DFT results

1. CsK2Br3 (P-3m1): SevenNet-l3i5 (machine-learned potential) lowest ω_opt(Γ) (< 0 if imaginary) 38.58 cm^-1
2. CoNi (P-6m2): GGA-PBEsol largest atomic magnetic moment 1.70 Bohr magnetons, magnetic polarization J 1.30 T, absolute DOS spin polarization at E_F 68 %, ferromagnetic stabilization energy relative to the lowest competing magnetic order 87 meV per magnetic atom; vs measured: CoNi (alloy, Fm-3m): saturation moment per atom = 1.235 μB (magnetic induction); CoNi (Fm-3m): ordered moment = 1.8 μB (for Co, neutron diffraction)